Simulation summary

## Fr2HfH6 (space group P-3m1)
DFT-LDA results
calculated smallest direct gap: 1.632 eV

## FrBiBr6 (space group R-3), +0.75% biaxial strain in the (11-20) plane
PBE0-1/3+SOC results
calculated smallest direct gap: 2.550 eV

## AsGeInS (space group P3m1, #156)
LDA (VWN) results
calculated smallest direct gap: 0.776 eV

## La2NaO6Ta (space group P21/c, #14)
HSE06 hybrid DFT results
calculated smallest direct gap: 5.883 eV

## Cd3HgZn2Te6 (space group Cm), +3% biaxial strain in the (100) plane, other dimensions held
rev-vdW-DF2 results
calculated smallest direct gap: 0.165 eV

## zinc-blende ZnS (space group F-43m), +2% biaxial strain in the (110) plane, other dimensions held
evGW0@r2SCAN results
calculated smallest direct gap: 3.498 eV
measured: unstrained ZnS (sphalerite, F-43m): band gap 3.6 eV

## niobium oxide arsenate (NbAsO5) (space group P4/n, #85)
r2SCAN meta-GGA results
calculated smallest direct gap: 3.878 eV

## Ba2MgO6S (space group Fm-3m, #225), at the lattice parameters of Sr2MgSO6
HSE06@PBE results
calculated smallest direct gap: 4.287 eV

## magnesium orthosilicate (Mg2SiO4) (space group P-3m1, #164)
DFT-LDA results
calculated smallest direct gap: 4.746 eV
measured: Mg2SiO4 (Pnma): optical gap 8.4 eV (optical absorption and reflectivity)

## Al2In3P4Sb (space group R3m, #160)
DFT (PBEsol) results
calculated smallest direct gap: 0.354 eV

## CdK2O4Zr (space group I-4, #82)
HSE06 hybrid DFT results
remark: doubtful: it relaxed to a cell whose proportions differ from the given one's by over 8%
calculated smallest direct gap: 4.561 eV

## K2HfHF5 (space group Amm2), at 4 GPa
DFT (PBEsol) results
calculated smallest direct gap: 5.310 eV